Computed values

| compound | space group | case | method | result | experimental value |
|---|---|---|---|---|---|
| C2 Mo1 Si1 W2 | Amm2 | - | PBEsol+DMFT | electronic heat capacity coefficient γ 6.540 mJ/(mol K²) | - |
| Bi1 Ca1 O3 | R3 | - | DFT (r2SCAN) | isochoric heat capacity (50 K) 19.5 J/(mol K); isochoric heat capacity (100 K) 49.0 J/(mol K); isochoric heat capacity (200 K) 87.0 J/(mol K); isochoric heat capacity (298 K) 104.0 J/(mol K); isochoric heat capacity (600 K) 119.0 J/(mol K); isochoric heat capacity (1000 K) 122.5 J/(mol K) | - |
| Re3 S4 Te4 V1 | R3m | lattice fixed to that of Re₃SnS₄Te₄ | PBEsol+DMFT | electronic heat capacity coefficient γ 11.20 mJ/(mol K²) | - |
| Mg3 Sc4 | I4/mmm | - | DFT (r2SCAN) | energy above hull 0.0 meV/atom; cohesive energy 3.07 eV/atom; states at Fermi level 0.53 per eV per atom; unenhanced Sommerfeld coefficient 8.82 mJ/(mol K²); density 2.51 g/cm³ | - |
| Ge1 La4 S1 Se2 | Imma | - | r2SCAN+rVV10 | energy above hull 9 meV/atom; cohesive energy 5.74 eV/atom; states at Fermi level 0.41 per eV per atom; unenhanced Sommerfeld coefficient 7.68 mJ/(mol K²); density 6.03 g/cm³ | - |
| Co3 Lu2 Si5 | C2/c | - | DFT (r2SCAN) | energy above hull 0.0 meV/atom; cohesive energy 5.31 eV/atom; states at Fermi level 0.30 per eV per atom; unenhanced Sommerfeld coefficient 7.0 mJ/(mol K²); density 7.87 g/cm³ | - |
| Na₂S·5H₂O | Cmcm | - | r2SCAN+rVV10 | vibrational entropy (50 K) 20 J/(mol K); vibrational entropy (100 K) 74 J/(mol K); vibrational entropy (200 K) 184 J/(mol K); vibrational entropy (298 K) 272 J/(mol K); vibrational entropy (600 K) 468 J/(mol K); vibrational entropy (1000 K) 639 J/(mol K) | - |
| Ca1 Fe2 Si2 | Fmmm | - | PBEsol+DMFT | electronic heat capacity coefficient γ 45.115 mJ/(mol K²) | - |
| LuMg3Rh4 | R-3m | - | DFT (r2SCAN) | energy above hull 0.0 meV/atom; cohesive energy 4.54 eV/atom; states at Fermi level 0.46 per eV per atom; unenhanced Sommerfeld coefficient 8.64 mJ/(mol K²); density 8.71 g/cm³ | - |
| Ag1 Ga2 Ti2 Zn1 | P6̄m2 | P = 12 GPa | PBEsol+DMFT | electronic heat capacity coefficient γ 12.198 mJ/(mol K²) | - |
| Cu3GeTe4 | Pmn21 | - | r2SCAN+rVV10 | energy above hull 9 meV/atom; cohesive energy 3.42 eV/atom; states at Fermi level 0.34 per eV per atom; unenhanced Sommerfeld coefficient 6.48 mJ/(mol K²); density 6.24 g/cm³; formation energy with spin-orbit coupling -0.104 eV/atom | - |
| Er1 Rh1 Si1 | Pnma | - | DFT (r2SCAN) | vibrational entropy (50 K) 9.9 J/(mol K); vibrational entropy (100 K) 33.3 J/(mol K); vibrational entropy (200 K) 71.7 J/(mol K); vibrational entropy (298 K) 98.4 J/(mol K); vibrational entropy (600 K) 148.5 J/(mol K); vibrational entropy (1000 K) 186.3 J/(mol K) | - |
| Sc6GaTe5 | C2/m | - | r2SCAN+rVV10 | energy above hull 20 meV/atom; cohesive energy 4.65 eV/atom; states at Fermi level 0.55 per eV per atom; unenhanced Sommerfeld coefficient 15.6 mJ/(mol K²); density 5.49 g/cm³; formation energy with spin-orbit coupling -1.240 eV/atom | - |
| YbMgNiH4 | P213 | - | DFT (r2SCAN) | vibrational entropy (50 K) 20.3 J/(mol K); vibrational entropy (100 K) 46.2 J/(mol K); vibrational entropy (200 K) 89.6 J/(mol K); vibrational entropy (298 K) 123.9 J/(mol K); vibrational entropy (600 K) 206.5 J/(mol K); vibrational entropy (1000 K) 282.1 J/(mol K) | - |
| Ti5Bi | P-62m | - | DFT (r2SCAN) | energy above hull 109 meV/atom; cohesive energy 4.30 eV/atom; states at Fermi level 0.98 per eV per atom; unenhanced Sommerfeld coefficient 13.92 mJ/(mol K²); density 6.75 g/cm³; formation energy with spin-orbit coupling 0.005 eV/atom | - |
| Ir1 Sc3 Si3 | Pnma | - | r2SCAN, harmonic, at constant volume | harmonic heat capacity at 298 K by r2SCAN 153.3 J/(mol K) | - |
| MgPd3Au | C2/c | - | DFT (r2SCAN) | energy above hull 10 meV/atom; cohesive energy 3.92 eV/atom; states at Fermi level 0.35 per eV per atom; unenhanced Sommerfeld coefficient 4.20 mJ/(mol K²); density 11.46 g/cm³; formation energy with spin-orbit coupling -0.435 eV/atom | - |
| La1 Ni1 Rh4 Sn2 | R3̄m | - | DFT (r2SCAN) | energy above hull 64 meV/atom; cohesive energy 5.12 eV/atom; states at Fermi level 0.65 per eV per atom; unenhanced Sommerfeld coefficient 12.16 mJ/(mol K²); density 9.86 g/cm³; formation energy with spin-orbit coupling -0.506 eV/atom | - |
| As2 Pd2 Sr1 | Fmmm | - | PBEsol+DMFT | electronic heat capacity coefficient γ 4.650 mJ/(mol K²) | As2 Pd2 Sr1 (I4/mmm): Sommerfeld coefficient = 6.45 mJ/(mol K²) (at low temperatures, from the normal-state heat capacity, on a single crystal) |
| Cu3 La2 Zn5 | Ibam | - | DFT (r2SCAN) | energy above hull 46 meV/atom; cohesive energy 2.97 eV/atom; states at Fermi level 0.51 per eV per atom; unenhanced Sommerfeld coefficient 12.0 mJ/(mol K²); density 7.25 g/cm³ | - |
| LiGe | I41/a | - | DFT (r2SCAN) | energy above hull 0.0 meV/atom; cohesive energy 3.03 eV/atom; states at Fermi level 0.06 per eV per atom; unenhanced Sommerfeld coefficient 0.26 mJ/(mol K²); density 3.87 g/cm³ | density = 3.75 g/cm³ |
| Bi2 O5 Ti1 | Cmc2₁ | - | r2SCAN, harmonic, at constant volume | harmonic heat capacity at 298 K by r2SCAN 160.8 J/(mol K) | - |
| ScP2S6 | R3 | - | r2SCAN+rVV10 | energy above hull 96 meV/atom; cohesive energy 4.01 eV/atom; states at Fermi level 0.53 per eV per atom; unenhanced Sommerfeld coefficient 11.16 mJ/(mol K²); density 2.44 g/cm³ | - |
| Au1 Ir1 S2 | P6₃/mmc | - | DFT (r2SCAN) | vibrational entropy (50 K) 17.2 J/(mol K); vibrational entropy (100 K) 42.0 J/(mol K); vibrational entropy (200 K) 84.4 J/(mol K); vibrational entropy (298 K) 116.8 J/(mol K); vibrational entropy (600 K) 181.6 J/(mol K); vibrational entropy (1000 K) 231.2 J/(mol K) | - |